DFT results

With r²SCAN+D3(BJ), we obtain for triclinic AlClIBr (P1) a ρ of 3.861 g/cm^3, an average nearest-neighbor distance of 2.476 Å, a cell parameter a of 6.365 Å, a b-axis length of 6.395 Å, a cell parameter along the c axis of 7.070 Å and an average distance from Br to its 2 nearest neighbors of 2.509 Å. With r²SCAN+rVV10, we obtain for amorphous C39Si31N30 at 3.157 g/cm³ (remark: a learned potential made the glass; this method failed its lab check; its conductivities tend to be low) a κAF at 100 K of 0.506 W/(m·K), a κAF at 150 K of 0.854 W/(m·K), a κAF at 200 K of 1.13 W/(m·K), a κAF at 250 K of 1.34 W/(m·K), a κAF at 400 K of 1.70 W/(m·K) and a κAF at 500 K of 1.82 W/(m·K). Calculations on rhombohedral indium telluride In3Te (R-3m) with r²SCAN+rVV10 yield a magnetization M of 0.0 μ_B/atom. Calculations on a neutral Ga interstitial in CaPd2GaGe (P4/nmm) (30-atom cell) with DFT-r2SCAN yield a largest displacement magnitude among host-lattice atoms of 2.690 Å. With a fit to the RPA's screening (on r²SCAN's bands), we obtain for orthorhombic barium lanthanum silver selenide BaLaAgSe3 (Cmcm) a screening parameter μ of 1.25 Å⁻¹. Calculations on tetragonal intermetallic TiMg (P4/nmm) with EAM (force field) yield a frequency of the lowest Γ-point optical mode (negative values denote imaginary frequencies) of 125.7 cm^-1. With DFT-r2SCAN, we obtain for La4Cu3Au (Pmm2) a N(EF) of 0.74 per eV per atom. Calculations on orthorhombic IOF3 (P212121) with r²SCAN+rVV10 yield a mh* along b of 0.91 mₑ, an effective mass of holes in the c direction of 2.7 mₑ and a hole mass along the a-axis of 3.9 mₑ. Calculations on trigonal AlSiS3 (P-31m) with r²SCAN+rVV10 yield an Al c-axis RMS displacement at 298 K of 0.123 Å, a √⟨u_⊥c²⟩ of Al at 298 K of 0.084 Å, a Si c-axis RMS displacement at 298 K of 0.107 Å, a √⟨u_⊥c²⟩ of Si at 298 K of 0.077 Å, a S c-axis RMS displacement at 298 K of 0.112 Å and a √⟨u_⊥c²⟩ of S at 298 K of 0.082 Å. Calculations on rhombohedral magnesium rhodium arsenide Mg2Rh3As (R-3m) with DFT-r2SCAN yield a ⟨q_Bader⟩(Mg) of 1.60 e, a ⟨q_Bader⟩(Rh) of -0.99 e and a ⟨q_Bader⟩(As) of -0.23 e. With r²SCAN+U, we obtain for triclinic KMn(SO4)2 (P-1) an n-type DOS effective mass of 8.3 mₑ, a 300 K effective density of conduction-band states NC of 6e+20 cm⁻³, an energy separation to the next conduction band of the same spin of 4.75 eV, a separation between the spin-up and spin-down conduction band minima of 2.15 eV, a mh* of 2.8 mₑ and a hole DOS effective mass of 3.1 mₑ. With DFT-r2SCAN, we obtain for tetragonal platinum tin oxide PtSnO4 (I41md) a mean onsite force constant of the platinum atoms of 646 N/m, a mean onsite force constant of the tin atoms of 430 N/m and a mean onsite force constant of the oxygen atoms of 273 N/m. With DFT-r2SCAN, we obtain for the orthorhombic intermetallic Ti3Tc(015) surface (Immm) a surface energy per unit area of 2.4 J/m². Calculations on LiMg26Se27 (Fm-3m) with B3LYP yield a magnetization M of 0.0 μ_B/atom. Calculations on orthorhombic rubidium lithium bromide RbLiBr2 (Cmcm) with r²SCAN+rVV10 yield a K/G of 2.35, a speed of sound (longitudinal) of 2.91 km s⁻¹, a transverse sound velocity of 1.52 km s⁻¹, a mean sound speed of 1.70 km s⁻¹, a TD of 162 K and a minimum lattice thermal conductivity κ_min of 0.34 W/(m·K). With PET-MAD-S 1.6 (machine-learned potential), we obtain for Se_{Sn}^{0} (site 3 of 3) in trigonal ZrSn3S5Se3 (P3m1) (relative to the pure elements, supercell of 36 atoms) (remark: doubtful: it includes the strain energy of another functional's geometry) a ΔEf of 2.1 eV. With DFT-HSE06, we obtain for V_{S} in rock-salt MgS (remark: further charges may be stable) an ε(2+/+) − Ev of 2.07 eV, an Ec − ε(2+/+) of 1.74 eV, an ε(+/0) − Ev of 2.51 eV and an Ec − ε(+/0) of 1.30 eV. With DFT-r2SCAN, we obtain for InGeO3 (P-31m) an abs(CQ) for Ge of 29.0 MHz, a frequency of the uppermost Ge NQR line of 4.84 MHz, an electric field gradient Vzz at O of 10.1 ×10²¹ V/m², an EFG asymmetry (O) of 0.74, an abs(CQ) for O of 6.24 MHz and a frequency of the uppermost O NQR line of 1.72 MHz. With r²SCAN+rVV10, we obtain for In4Sn3O12(100) with a VIr3(110) overlayer a shortest nearest-neighbor distance across the interface of 1.73 Å and an interfacial dipole of -0.43 eV. With HSE06+D3, we obtain for hexagonal tungsten boride WB4 (P63/mmc) a bulk modulus B of 331 GPa. In the lab, WB4 (hexagonal hP10, P63/mmc) shows a bulk modulus of 262.5 GPa (single crystal, 295 K, single-crystal X-ray diffraction under pressure to 54 GPa). With r²SCAN+U+rVV10, we obtain for monoclinic chromium tin oxide Cr2SnO5 (C2/c) a max. atomic moment of 2.34 Bohr magnetons, a magnetisation μ0M of 0.00 T and an energy of the lowest non-ferromagnetic order relative to the ferromagnetic state of -33 meV per magnetic atom. With DFT-r2SCAN, we obtain for Hf5Ru4Pd (P4/mmm) a mean interband ε″ (800–2500 nm) of 32. With DFT-HSE06, we obtain for the tetragonal magnesium cadmium zinc oxide Mg2CdZnO4(100) surface (I-42m) (11.8 Å slab) a surface EA of 5.9 eV. Calculations on orthorhombic intermetallic Sc2MnNiGa4 (Amm2) with DFT-r2SCAN yield a per-atom electron population of the occupied Sc(3d) states of 1.9, a scandium 3d band centre (filled states only, Fermi level at zero) of -1.95 eV, a per-atom electron population of the occupied Mn(3d) states of 5.6, a manganese 3d band centre (filled states only, Fermi level at zero) of -2.94 eV, a per-atom electron population of the occupied Ni(3d) states of 8.9 and a nickel 3d band centre (filled states only, Fermi level at zero) of -2.02 eV. With DFT-r2SCAN, we obtain for orthorhombic strontium erbium sulfide SrEr2S4 (Pnma) an electronic dielectric constant of 5.48, a lattice contribution to the static dielectric constant of 9.69, a refractive index of 2.34, a Δn of 0.074, a R (below Eg) of 0.161 and a clamped-ion polarisability of 24.1 Å³ per formula unit. With DFT-r2SCAN, we obtain for tetragonal intermetallic Hf3Mn2Au (P4/mmm) a Hf 5d partial density of states at the Fermi level per eV per Hf atom of 0.82, a Mn 3d partial density of states at the Fermi level per eV per Mn atom of 1.20 and an Au 5d partial density of states at the Fermi level per eV per Au atom of 0.11. With WC, we obtain for In2Ga3NSb4 (R3m) (remark: doubtful: it includes the strain energy of another functional's geometry) a formation enthalpy of 0.1 eV/atom. Calculations on rhombohedral InB4NAs4 (R3m) with DFT-PBEsol yield a frequency of the lowest Γ-point optical mode (negative values denote imaginary frequencies) of 63.63 cm^-1. With Boltzmann equation in r²SCAN+rVV10, with Hg's mass set to 112.4, we obtain for HgCdS2 (P-4m2) (temperature: 300, mass of: Hg, mass: 112.4) a wave-like tunneling fraction of the lattice thermal conductivity at room temperature from the Boltzmann transport equation in r2SCAN with the mass of one element altered of 10.02 %, a Γ_4ph/Γ_total of heat-carrying phonons at room temperature (r2SCAN, BTE, mass of one element changed) of 53.5 %, a mean free path Λ50 at which the normalized cumulative κ_lat reaches 0.5 (r²SCAN BTE, one element's mass modified, T = 300 K) of 5.2 nm, a κph,a (300 K, r2SCAN BTE, modified mass for one atomic species) of 1.25 W/(m·K), a b-direction κph at room temperature from the Peierls–Boltzmann equation at the r²SCAN level, with one element assigned a different atomic mass of 1.25 W/(m·K) and a κph ∥ c (300 K, phonon BTE, DFT-r2SCAN, modified mass for one element) of 1.00 W/(m·K). Calculations on orthorhombic SrZnOTe (P212121) with DFT-r2SCAN yield an effective mass of electrons of 0.25 mₑ. With r²SCAN+rVV10, we obtain for the 237Np Mössbauer parameters of monoclinic bismuth neptunium bromide BiNpBr6 (C2/m) an isomer shift (IS) at the Np site relative to NpAl2 of 28 mm/s. With PET-OMat-S (machine-learned potential), we obtain for rhombohedral intermetallic Ti2IrNi3 (R-3m) a formation enthalpy of -0.5 eV/atom.